1. Mo$_{3}$KSe$_{9}$ (space group P1, No. 1): r2SCAN+rVV10 formation energy -0.6 eV/atom
2. AlPO$_{4}$ (aluminium phosphate) (space group Cc, No. 9): PBE mass density 2.08 g/cc, decomposition energy (negative if stable) -97 meV per atom, cohesive energy of the solid 5.86 eV/atom; vs measured: AlPO4 (berlinite, P3121): density 2.616 g/cm³ (X-ray cell)
3. MgPbSe$_{2}$ (space group R-3m, No. 166): HSE06@PBE calculated direct gap E$_{g}$,dir 1.405 eV
4. InCo$_{2}$Sc (space group Fm-3m, No. 225): r2SCAN formation energy -0.2 eV/atom
5. Ga$_{2}$AlScO$_{6}$ (space group R3, No. 146): LDA (VWN) calculated band gap 3.7 eV
6. 2H-NbLiS$_{2}$: HSE06 calculated minimum direct energy gap 1.99 eV
7. ordered Ge$_{0.25}$Si$_{0.75}$ (space group P3m1, No. 156): PET-OMAD-S (machine-learned potential) incompressibility 83 GPa
8. Na$_{2}$CdC$_{2}$O$_{6}$ (space group R-3, No. 148): HSE06+D3 calculated band gap 5.1 eV
9. TiHoO$_{3}$ (space group Pnma, No. 62): r2SCAN (remark: 4f moments left out) net magnetization 0.2 μ_B/atom
10. Mn$_{2}$OCl$_{2}$ (space group I4/mmm, No. 139): r2SCAN+U+rVV10 calculated minimum direct energy gap 3.43 eV
11. Si:Ga (N_Ga = 10^19.45 cm⁻³, T$_{growth}$ = 900 °C): VASP (PBEsol with hybrid band edges) log10 of the hole concentration in cm⁻³ 19.45, acceptor level measured from the valence-band edge 0.0431 eV, supersaturation (μ − μ$_{sat}$) -0.0105 eV
12. Si: silicon with 3 C and 2 N added, structure fa69e3: our DFT code (PBEsol) energy relative to the starting structure -4.18 eV
13. ordered Sn$_{0.5}$Si$_{0.5}$O$_{2}$ (space group Pc, No. 7): TPSS CBM effective mass 0.64 m_e
14. L12 TaCo3 (space group Pm-3m), -1% uniaxial strain along [001]: PBEsol mass density 12.89 g/cc, mean nearest-neighbour (NN) spacing 2.530 Å, min. Ta–1NN distance 2.530 Å, longest Ta bond length in the first coordination shell 2.547 Å, average strain perpendicular to the loading direction 0.336 %; vs measured: unstrained TaCo3 (α, Cu3Au type, Pm-3m): density 12.25 g/cm³ (X-ray density, metastable phase, X-ray diffraction)
15. plattnerite (lead(IV) oxide): PBEsol (remark: without LO-TO splitting) top zone-centre optical mode 614 cm^-1; vs measured: highest zone-centre phonon 653 cm⁻¹ (Raman)
16. Na$_{2}$W$_{2}$O$_{7}$ (sodium ditungstate) (space group C2/m, No. 12): PBE calculated minimum direct energy gap 3.42 eV
17. rocksalt scandium phosphide: PBE DOS within ~0.2 eV of E$_{F}$ 0.127 states/eV per atom
18. MgZnSSe (space group Pmm2), +1.6% biaxial strain in the (010) plane: HSE06@PBE calculated band gap 3.0 eV
19. Sr$_{3}$As$_{2}$O$_{2}$Te$_{4}$ (space group C2, No. 5): r2SCAN+rVV10 mass density 5.31 g/cc, decomposition energy (negative if stable) 83 meV per atom, cohesive energy of the solid 4.03 eV/atom
20. NbCl3 (space group P-62m): rev-vdW-DF2 net magnetization 0.0 μ_B/atom
21. NpF$_{4}$ (neptunium tetrafluoride) (space group I422, No. 97): HSE06 max. atomic moment 2.65 μ_B, magnetization 0.50 T, energy by which FM order is favored over the best competing order 1 meV per magnetic atom
22. HgSiSe$_{3}$ (space group C222$_{1}$, No. 20): r2SCAN mean atomic volume 28 Å^3/atom
23. AcTeSe (space group P4bm, No. 100): r2SCAN+rVV10 transparency bandwidth above the lowest plasmon energy 0.00 eV, width of the hyperbolic energy window 1.12 eV, chroma 38, lightness in CIE L*a*b* colour space 67, a* (redness/greenness) 14, CIE 1976 colour parameter b* 35
24. SnAgAu$_{2}$ (space group P-6m2, No. 187): AM05 mean atomic volume 21 Å^3/atom
25. AlAuMn (space group I4mm, No. 107): r2SCAN max. atomic moment 3.70 μ_B, magnetization 0.91 T, abs(P(E$_{F}$)) 34 %, energy by which FM order is favored over the best competing order 5 meV per magnetic atom
26. Pb$_{2}$BaS$_{3}$ (space group Imm2, No. 44): r2SCAN+rVV10 net magnetization 0.0 μ_B/atom
27. δ3-molybdenum mononitride: r2SCAN+rVV10 mass density 9.15 g/cc, decomposition energy (negative if stable) 22 meV per atom, cohesive energy of the solid 5.99 eV/atom, D(E$_{F}$) 0.33 per eV per atom; vs measured: MoN (hexagonal): density 9.2 g/cm³ (298 K)
28. BiLa$_{3}$ (space group Pm-3m, No. 221): PBE mass density 7.93 g/cc, decomposition energy (negative if stable) 45 meV per atom, cohesive energy of the solid 4.33 eV/atom, D(E$_{F}$) 1.34 per eV per atom
29. ordered Hf$_{0.6}$Zr$_{0.4}$S$_{1.8}$Se$_{0.2}$ (space group Cm, No. 8), two-dimensional crystal, 1L nanosheet: r2SCAN+D3(BJ) cleavage energy E$_{cl}$ 0.3 J m-2
30. SrCAs2 (space group R-3m): PBE0@PBE calculated band gap 1.9 eV
31. Fe$_{3}$CrO$_{6}$ (space group R3, No. 146): BLYP formation energy -1.7 eV/atom
32. AuLuO$_{2}$ (space group P6$_{3}$/mmc, No. 194): r2SCAN+rVV10 mass density 10.87 g/cc, decomposition energy (negative if stable) 86 meV per atom, cohesive energy of the solid 5.97 eV/atom